First-principles data

PbMg4S3Se2 in C2/m / PBEsol / lattice constant a: 12.81 Å / lattice parameter b: 3.819 Å / c: 9.514 Å / ρ_calc: 4.570 g/cc / nearest-neighbor distance averaged over all atoms: 2.641 Å / lattice parameter β (conventional cell): 119.3 deg
In5N2As2Sb in R3m / r²SCAN / lattice constant a: 4.034 Å / c: 51.22 Å / ρ_calc: 6.030 g/cc / nearest-neighbor distance averaged over all atoms: 2.380 Å / minimum distance from Sb to its nearest neighbors: 2.756 Å / longest Sb bond length in the first coordination shell: 2.834 Å
kesterite CZTSe in I-4, at 1.5 GPa / r²SCAN / lattice constant a: 5.657 Å / c: 11.30 Å / ρ_calc: 5.758 g/cc / nearest-neighbor distance averaged over all atoms: 2.422 Å / minimum distance from Sn to its nearest neighbors: 2.570 Å / longest Sn bond length in the first coordination shell: 2.570 Å [experiment: Cu2ZnSnSe4 (I-4) at ambient pressure: a = 5.68, c = 11.36 Å; Cu2ZnSnSe4 (tetragonal, I-4): density = 5.671 g/cm³ (single crystal, grown by Bridgman method, X-ray density)]
MgV2O2F8 in C2/m, -2% biaxial strain in the (001) plane / HSE06+D3 / lattice constant a: 8.351 Å / lattice parameter b: 6.282 Å / c: 7.700 Å / ρ_calc: 2.831 g/cc / nearest-neighbor distance averaged over all atoms: 1.745 Å / minimum distance from O to its nearest neighbors: 1.544 Å
Zr4In2AlGa in Cmmm, -1% biaxial strain in the (001) plane / r²SCAN / lattice constant a: 6.108 Å / lattice parameter b: 8.518 Å / c: 12.44 Å / ρ_calc: 7.093 g/cc / nearest-neighbor distance averaged over all atoms: 3.037 Å / minimum distance from Zr to its nearest neighbors: 3.027 Å
SrBi2O6 in P-31m / rev-vdW-DF2 / lattice constant a: 5.624 Å / c: 5.336 Å [experiment: a = 5.541, c = 5.34 Å (diffraction)]
TaRuCoGa in F-43m, -2% biaxial strain in the (111) plane / PBEsol / lattice constant a: 5.983 Å / ρ_calc: 12.75 g/cc / nearest-neighbor distance averaged over all atoms: 2.564 Å / minimum distance from Co to its nearest neighbors: 2.556 Å / longest Co bond length in the first coordination shell: 2.693 Å / strain along the (111) plane normal: 1.862 %
beta-strontium orthosilicate, Na_Sr defect (8-fold site), 1 in 8 / r²SCAN / lattice constant a: 5.670 Å / lattice parameter b: 7.120 Å / c: 11.02 Å / average distance from the impurity site to the 8 nearest atoms: 2.626 Å / atomic volume change ΔΩ/Ω0: -0.257 %
Cd2SeTe in P3m1 / HSE06 / lattice constant a: 4.492 Å / c: 7.351 Å / ρ_calc: 5.577 g/cc / nearest-neighbor distance averaged over all atoms: 2.708 Å / Te–neighbour distance averaged over the 4 closest atoms: 2.812 Å
NbAu2 in P6/mmm / r²SCAN / lattice constant a: 4.661 Å / c: 2.747 Å / ρ_calc: 15.64 g/cc / nearest-neighbor distance averaged over all atoms: 2.710 Å [experiment: a = 4.63, c = 2.73 Å (diffraction)]
Mg3GaSn4 in Pmmm, +1% biaxial strain in the (001) plane / r²SCAN / lattice constant a: 4.354 Å / lattice parameter b: 4.547 Å / c: 9.467 Å / ρ_calc: 5.471 g/cc / nearest-neighbor distance averaged over all atoms: 3.148 Å / minimum distance from Ga to its nearest neighbors: 3.148 Å
AcCN2F in P21/m, Ge_C defect, 1 in 6 / HSE06 / lattice constant a: 5.626 Å / lattice parameter b: 4.129 Å / c: 6.714 Å / average distance from the impurity site to the 2 nearest atoms: 1.667 Å / atomic volume change ΔΩ/Ω0: 2.535 %
Ti2Ag3 in I4/mmm, at 5 GPa / r²SCAN / lattice constant a: 3.356 Å / c: 14.67 Å / ρ_calc: 8.428 g/cc / nearest-neighbor distance averaged over all atoms: 2.789 Å / minimum distance from Ag to its nearest neighbors: 2.789 Å / longest Ag bond length in the first coordination shell: 2.938 Å
VMoIr6 in P-6m2, Cu substituting for Ir (site 2 of 2), 8.33% Cu / r²SCAN / lattice constant a: 5.446 Å / c: 4.350 Å / average distance from the impurity site to the 12 nearest atoms: 2.704 Å / atomic volume change ΔΩ/Ω0: -0.713 %
RbScTl2I6 in R3 / r²SCAN / lattice constant a: 8.580 Å / c: 21.99 Å
Hf2Ir2Zn in P4/mbm / r²SCAN / lattice constant a: 7.592 Å / c: 3.111 Å / ρ_calc: 14.94 g/cc / nearest-neighbor distance averaged over all atoms: 2.726 Å
MgInVCl6 in P312 / r²SCAN / lattice constant a: 6.379 Å / c: 6.524 Å / ρ_calc: 2.909 g/cc / nearest-neighbor distance averaged over all atoms: 2.485 Å
eta-AuSn4 in Ccce, -1.6% biaxial strain in the (010) plane / r²SCAN / lattice constant a: 6.386 Å / lattice parameter b: 12.23 Å / c: 6.429 Å / ρ_calc: 8.884 g/cc / nearest-neighbor distance averaged over all atoms: 2.877 Å / minimum distance from Sn to its nearest neighbors: 2.877 Å [experiment: AuSn4 (Ccce): a = 6.516 Å (298 K, Bond X-ray diffractometry, on the paper's own axes); unstrained AuSn4 (η, PtSn4 type, Aea2): density = 9.2 g/cm³]
Ba6S5 in C2/m / r²SCAN / lattice constant a: 7.880 Å / lattice parameter b: 13.64 Å / c: 7.879 Å / ρ_calc: 4.094 g/cc / nearest-neighbor distance averaged over all atoms: 3.184 Å / lattice parameter β (conventional cell): 109.5 deg
SnWS2Se2 in Pm, at 4 GPa / r2SCAN+rVV10 / lattice constant a: 5.479 Å / lattice parameter b: 3.473 Å / c: 6.609 Å / ρ_calc: 6.934 g/cc / nearest-neighbor distance averaged over all atoms: 2.463 Å / W-site bond length averaged over the 6 nearest neighbours: 2.468 Å
BaSn2S5 in Pccn / r²SCAN / lattice constant a: 6.701 Å / lattice parameter b: 10.754 Å / c: 11.558 Å [experiment: a = 6.674, b = 10.607, c = 11.394 Å (293 K, diffraction, on the paper's own axes)]
Cs2CdGe3S8 in P212121 / rVV10 / lattice constant a: 7.476 Å / lattice parameter b: 12.189 Å / c: 17.338 Å [experiment: a = 7.419, b = 12.51, c = 17.084 Å (293 K, diffraction, on the paper's own axes)]
TiPdSi in Pnma, Al_Si defect, 1 in 8 / r²SCAN / lattice constant a: 6.345 Å / lattice parameter b: 3.779 Å / c: 7.419 Å / average distance from the impurity site to the 9 nearest atoms: 2.623 Å / atomic volume change ΔΩ/Ω0: 0.839 %
B3As2Sb in I-4m2, at 2.5 GPa / r²SCAN / lattice constant a: 3.472 Å / c: 14.79 Å / ρ_calc: 5.665 g/cc / nearest-neighbor distance averaged over all atoms: 2.107 Å / minimum distance from B to its nearest neighbors: 2.084 Å / longest B bond length in the first coordination shell: 2.213 Å
CoNi2Se4 in C2/m / r²SCAN / lattice constant a: 11.88 Å / lattice parameter b: 3.572 Å / c: 6.119 Å / ρ_calc: 7.177 g/cc / nearest-neighbor distance averaged over all atoms: 2.387 Å / lattice parameter β (conventional cell): 118.7 deg
scandium tantalate in Pmn21, F_O defect (site 2 of 4), 1 in 16 / r²SCAN / lattice constant a: 3.931 Å / lattice parameter b: 6.363 Å / c: 9.406 Å / average distance from the impurity site to the 2 nearest atoms: 2.042 Å / atomic volume change ΔΩ/Ω0: 0.700 %
MgCd2Zn2S5 in Imm2 / HSE06 / lattice constant a: 3.985 Å / lattice parameter b: 3.986 Å / c: 28.47 Å / ρ_calc: 3.967 g/cc / nearest-neighbor distance averaged over all atoms: 2.434 Å / minimum distance from Cd to its nearest neighbors: 2.528 Å
Zr4NiGaN2 in P-6m2 / r²SCAN / lattice constant a: 3.261 Å / c: 13.44 Å / ρ_calc: 6.995 g/cc / nearest-neighbor distance averaged over all atoms: 2.409 Å / minimum distance from Ni to its nearest neighbors: 2.680 Å / longest Ni bond length in the first coordination shell: 2.680 Å
W2Fe3As in P63/mmc, spins parallel / PBEsol / lattice constant a: 4.760 Å / c: 7.525 Å / ρ_calc: 13.72 g/cc / nearest-neighbor distance averaged over all atoms: 2.447 Å
strontium peroxide in Cmcm / PBEsol / lattice constant a: 5.144 Å / lattice parameter b: 8.202 Å / c: 4.873 Å / ρ_calc: 3.865 g/cc / nearest-neighbor distance averaged over all atoms: 1.825 Å [experiment: SrO2 (I4/mmm): density = 4.78 g/cm³]
TaNb3Ni8Cu4 in Fmm2, at 5 GPa / r²SCAN / lattice constant a: 8.540 Å / lattice parameter b: 10.34 Å / c: 8.777 Å / ρ_calc: 10.14 g/cc / nearest-neighbor distance averaged over all atoms: 2.479 Å / minimum distance from Ni to its nearest neighbors: 2.462 Å
CuZr2Sb3 in P-4m2, +1% biaxial strain in the (001) plane / PBEsol / lattice constant a: 3.917 Å / c: 8.478 Å / ρ_calc: 7.802 g/cc / nearest-neighbor distance averaged over all atoms: 2.878 Å / minimum distance from Zr to its nearest neighbors: 2.932 Å / longest Zr bond length in the first coordination shell: 3.062 Å [experiment: unstrained CuZr2Sb3 (P-4m2): a = 3.94 Å (powder X-ray diffraction)]